Computed values

Task: estimate the vdW-DF3-opt2 result for Ba$_{2}$N (dibarium nitride) (R$\bar{3}$m).
Answer: net spin moment 0.00 Bohr magnetons per atom

Task: estimate the r²SCAN, of the electrons alone, at long wavelengths result for BaZrP$_{2}$O$_{8}$ (P$\bar{3}$m1).
Answer: birefringence magnitude 0.001 and real part of the refractive index 1.716

Q: What does PBE0 give for zinc-blende BP (F-43m)?
A: The calculated VBM–CBM gap is 2.80 eV.
As measured, it has a band gap of 2.0 eV (300 K).

Q: What does PET-MAD-S 1.6 (machine-learned potential) give for zinc-blende AlP (F-43m) (-1% biaxial strain in the (001) plane)?
A: The strain energy E$_{s}$ is 1.630 meV atom⁻¹ and the average in-plane stress (tensile positive) is -1.297 GPa.